## CaLaRu2Ge2 (space group Pmma)
DFT (r2SCAN) results
net magnetic moment μ: 0.00 μ_B/atom

## Ce2N2Te (space group I4/mmm)
DFT (r2SCAN) results
volume per atom: 20.4 Å³ per atom

## Hf3Pt3As4 (space group I-43d)
DFT (r2SCAN) results
energy above hull (E_hull): 102 meV atom⁻¹
atomization energy per atom: 5.67 eV/atom
mass density: 12.9 g/cm^3
ΔEf with SOC: -0.898 eV/atom

## LaBO3 (space group Pnma)
hybrid DFT (HSE06) results
volume per atom: 12.4 Å³ per atom
measured: volume 12.52 Å³/atom (diffraction)

## BaGaAsO (space group P63mc)
DFT (r2SCAN) results
average LO phonon energy: 35 meV

## C5H3CdN5O2 (space group P21/c)
r2SCAN with spin–orbit coupling results
energy separation of the spin-split valence bands: 0.00 meV
α (VB spin splitting): 0.00 eV Å
conduction band spin-splitting energy: 0.00 meV
conduction-band spin-splitting coefficient α: 0.00 eV Å

## Li2Cu2ScTe4 (space group P-3m1), gap: HSE06, wavelength: 248, period: 100, width: 30, height: 150
Meep, on r2SCAN results
WGP extinction ratio at 248 nm: 36.4 dB
wire-grid transmittance T at λ = 248 nm: 43 %

## MnS2 (space group Pnnm)
DFT (r2SCAN) results
stiffness coefficient c11: 124 GPa
stiffness coefficient c12: 52.6 GPa
stiffness coefficient c13: 48.8 GPa
stiffness coefficient c22: 121 GPa
stiffness coefficient c23: 48.3 GPa
stiffness coefficient c33: 132 GPa

## CaFe2O4-type SrSc2O4
DFT (r2SCAN) results
volume per atom: 12.5 Å³ per atom

## glassy Se65Sb35
r2SCAN+rVV10 results
remark: this method failed its lab check; its conductivities tend to be low
κAF at 300 K: 0.168 W m⁻¹ K⁻¹
thermal diffusivity D at T = 300 K: 0.127 mm²/s

## Zr3IrAu2Zn3 (space group P-62m)
DFT (r2SCAN) results
EFG Vzz (Zr): 1.42 ×10²¹ V/m²
Zr quadrupolar coupling magnitude: 6.06 MHz
highest Zr NQR frequency: 1.78 MHz
EFG Vzz (Zn): -1.51 ×10²¹ V/m²
asymmetry parameter η of the Zn EFG tensor: 0.83

## Sr2Ir (space group Fm-3m)
DFT (r2SCAN) results
B0: 41 GPa

## CaSe (space group R3m), at the lattice parameters of SrSe
AM05 results
computed bandgap: 2.37 eV
measured: unstrained CaSe (NaCl type, Fm-3m): band gap 3.85 eV (single crystal, 2 K, indirect, X conduction band to Γ valence band)

## SrSiN2 (space group P21/c), strontium vacancy (V_Sr)
r2SCAN with HSE06 band edges results
trap level Et − Ev (-2/-1): 0.75 eV
trap depth Ec − Et (-2/-1): 3.33 eV

## ZrWSi (space group P-62m)
MACE-MPA-0 (machine-learned potential) results
volume per atom: 16.7 Å³ per atom

## Ti2N (space group P-31m)
DFT (r2SCAN) results
E_form: -1.39 eV/atom
measured: Ti2N (P42/mnm): formation enthalpy -397.4 kJ/mol, or -1.373 eV/atom (handbook value quoted as experimental)

## F-43m GaSb(110) on C2/c Bi2Ti4O11(201)
r2SCAN+rVV10 results
work of interfacial separation: 0.50 J m⁻²
shortest distance across the interface: 1.87 Å

## Ca2AuSn (space group P4/mmm)
DFT (r2SCAN) results
reflectivity (450 nm): 49 %
reflectivity (550 nm): 61 %
reflectivity (633 nm): 67 %
reflectivity (650 nm): 68 %

## SrCaAgGe (space group F-43m)
DFT (r2SCAN) results
imaginary dielectric function ε2 (interband only) at 3 eV: 10
imaginary dielectric function ε2 (interband only) at 5 eV: 4.1

## Ag2FeInO4 (space group P-3m1)
r2SCAN+U results
n(In 5p) per atom summed over filled states: 0.7
normalized first moment of the occupied In 5p projected density of states about the VBM: -4.09 eV
n(O 2p) per atom summed over filled states: 5.1
normalized first moment of the occupied O 2p projected density of states about the VBM: -3.34 eV

## antifluorite Na2Se (space group Fm-3m), O on Se's site
r2SCAN+rVV10 with HSE06 band edges results
trap level Et − Ev (0/+1): 0.60 eV
trap depth Ec − Et (0/+1): 2.44 eV

## BaRhAs2 (space group Cmcm)
DFT (r2SCAN) results
plasma energy: 3.54 eV
rms band velocity at the Fermi level: 4.92 ×10⁵ m/s
ρ·λ: 20.9 ×10⁻¹⁶ Ω m²
lowest Drude plasma frequency: 2.67 eV
ωp,max: 4.35 eV
resistivity–mean free path product along the best axis: 15.3 ×10⁻¹⁶ Ω m²

## LaMg3Bi3 (space group R-3)
r2SCAN shifted to the HSE06 gap with spin–orbit coupling results
computed E_onset − Eg: 0.36 eV
direct absorption edge (α = 10 μm⁻¹): 1.26 eV
direct absorption coefficient at 589 nm: 39 per μm
η_max of an ideal 0.5 μm thick solar cell (direct transitions only): 13.8 %

## FeCu2Ga4 (space group I4/mmm), at the lattice parameters of FeCu2Al4
DFT (r2SCAN) results
remark: doubtful: the cells may be in different spin or electronic states, so their differences needn't come from the stated change
minimum optical phonon frequency ω_min at the Γ point (imaginary modes negative): 54.89 1/cm

## Zr2Al4C5 (space group R-3m), electrons
HSE06 with spin–orbit coupling results
Seebeck coefficient (1e+18 cm⁻³ doping, 600 K): -18 μV K⁻¹
Seebeck coefficient (1e+19 cm⁻³ doping, 600 K): -18 μV K⁻¹
Seebeck coefficient (1e+20 cm⁻³ doping, 600 K): -18 μV K⁻¹
Seebeck coefficient (1e+21 cm⁻³ doping, 600 K): -17 μV K⁻¹

## β-TeO2 (space group Pbca), 300 K
r2SCAN+rVV10 results
median heat-carrier MFP: 25 nm
median vg (heat carriers): 2.0 km/s
κ-weighted median phonon relaxation time: 12 ps

## La2MoN4 (space group P21/c)
hybrid DFT (HSE06) results
computed bandgap: 2.79 eV

## Ca2CdO3 (space group Immm), (001)-oriented surface, 10.0 Å slab
hybrid DFT (HSE06) results
surface EA: 1.52 eV

## CoInSn (space group Fddd)
DFT (r2SCAN) results
remark: metallic, and in good metals electrons carry most of the heat
B/G: 1.44
longitudinal wave velocity: 3.97 km/s
transverse wave speed cT: 2.38 km/s
mean acoustic wave velocity: 2.64 km/s
characteristic Debye temperature Θ: 298 K
minimum phonon thermal conductivity: 0.70 W m⁻¹ K⁻¹

## SrCoNi (space group Imma)
DFT (r2SCAN) results
N(EF): 0.55 per eV per atom

## Ag2AlTe3 (space group Cc), 300 K
r2SCAN+rVV10 results
remark: metallic, and in good metals electrons carry most of the heat; the lattice part leaves out scattering by electrons, so may be too high
lattice thermal conductivity along the a axis: 1.4 W m⁻¹ K⁻¹
b-axis lattice thermal conductivity: 1.2 W m⁻¹ K⁻¹
lattice part of the thermal conductivity along c: 1.4 W m⁻¹ K⁻¹

## stannite Cu2CdGeSe4, calcium atom occupying a copper lattice site (Ca_Cu), 1 of 8 replaced
hybrid DFT (HSE06) results
computed ε(lowest unoccupied) − ε(highest occupied): 0.000 eV